Calculated properties

tetragonal VErO4 in I41/a by r2SCAN meta-GGA (remark: without LO-TO splitting) => highest phonon wavenumber at q = 0 (without LO–TO splitting) 847 1/cm [expt.: VErO4 (I41/amd): highest zone-centre phonon = 890 cm⁻¹ (Raman)]
zinc-blende SiGe in F-43m, at 2 GPa by Tersoff (force field) => mean atomic volume 20.8 Å³/atom
RbFeSiO4 in Pna21 by r2SCAN+U => density 3.43 g/cm³
vacancy-ordered double perovskite HfCs2Br6 by an optimally tuned hybrid with spin-orbit coupling => calculated energy band gap 5.86 eV
triclinic Cr3Tl2F9 in P1 by r2SCAN+U => density 5.81 g/cm³, formation energy ΔEcp relative to the most competing phases 46 meV per atom
rock salt BaTe in Fm-3m by GW (G0W0 from PBE) => calculated smallest direct gap 2.953 eV
orthorhombic TlBr by HSE06 hybrid DFT => calculated Eg (direct) 2.69 eV [expt.: TlBr (CsCl structure, Pm-3m): smallest direct gap = 3.02 eV (4.2 K, X6+ to X6-)]
hexagonal Hg2Y in P6/mmm by DFT (PBEsol) => wavenumber of the lowest-lying optical phonon at the Brillouin zone centre (negative if imaginary) 39.15 1/cm
α-GeTe in R3m, uniaxially strained by -1% along [1-100] by DFT (PBEsol) => G_VRH 33.78 GPa, isotropic Young's modulus in the Voigt–Reuss–Hill (VRH) scheme 80.95 GPa, elastic strain energy 0.649 meV per atom, uniaxial stress (tension positive) -0.784 GPa, Poisson's ratio (Voigt–Reuss–Hill average) 0.198 [expt.: unstrained GeTe (R3m): shear modulus = 23.4 GPa (ultrasonic pulse-echo time of flight); unstrained GeTe (rhombohedral, R3m): Young's modulus = 58.5 GPa (ceramic, 300 K, derived from ultrasonic sound velocities), Poisson's ratio = 0.25 (ceramic, 300 K, derived from ultrasonic sound velocities)]
BeCO3 in P3121 by r2SCAN+rVV10 => density 2.68 g/cm³, formation energy ΔEcp relative to the most competing phases 20 meV per atom, cohesive energy per atom 6.10 eV atom⁻¹
orthorhombic AgNO2 in Imm2 by HSE06+D3 => magnetic moment 0.00 μB per atom
L12 InAg3, (001) plane strained biaxially by -0.5% by DFT (PBEsol) (remark: doubtful: the k-mesh, or the interpolation on it, may be too coarse) => intrinsic resistivity at 300 K 5.2 μΩ cm
CaCo3Ni2 in P6/mmm by r2SCAN meta-GGA => mean atomic volume 13.8 Å³/atom
monoclinic FeCuCs3O4 in C2/c by r2SCAN meta-GGA => largest site-resolved magnetic moment 3.60 Bohr magnetons, saturation magnetization 0.00 T, magnetic energy difference ΔE = E_other − EFM (lowest-energy other order) -1 meV per magnetic atom
orthorhombic Ni3SrO6 in Cmcm by r2SCAN meta-GGA => calculated Eg (direct) 0.65 eV
AlRuO4 in C2/m by r2SCAN+rVV10 => largest site-resolved magnetic moment 1.16 Bohr magnetons, saturation magnetization 0.00 T, magnetic energy difference ΔE = E_other − EFM (lowest-energy other order) -38 meV per magnetic atom
tetragonal HgSnS2 in P-4m2 by PET-OMAD-S (machine-learned potential) => mean atomic volume 29.0 Å³/atom
rhombohedral AlBN2 in R3m, (11-20) plane strained biaxially by -3% by PET-OMAD-S (machine-learned potential) => elastic strain energy 26.77 meV per atom, mean biaxial stress (tension positive) -17.95 GPa
cubic Na4IF3 in Pm-3m by PET-OMAD-S (machine-learned potential) (remark: doubtful: the cell and its end members may not have kept one structure) => energy relative to the composition-weighted average of NaI and NaF in their Fm-3m forms 333.1 meV per atom
rhombohedral MoW3O12 in R-3, (11-20) plane strained biaxially by -1% by DFT (PBE) (remark: doubtful) => directionally averaged hole effective mass (harmonic mean) 1.881 m_e
tetragonal HgMgS2 in P-4m2, uniaxially strained by -1% along [001] by DFT (PBEsol) => directionally averaged hole effective mass (harmonic mean) 0.337 m_e, G_VRH 16.37 GPa, isotropic Young's modulus in the Voigt–Reuss–Hill (VRH) scheme 44.93 GPa, elastic constant C11 90.41 GPa, elastic constant C12 39.70 GPa
InTiO3 in P-31m by HSE06 hybrid DFT => formation energy -2.47 eV atom⁻¹
orthorhombic MoKO3F in Pnma by DFT (PBEsol) => formation energy -2.27 eV atom⁻¹
rhombohedral Ag4EuSb2 in R-3m by r2SCAN meta-GGA => mean atomic volume 22.8 Å³/atom [expt.: volume = 22.72 Å³/atom (295 K, diffraction)]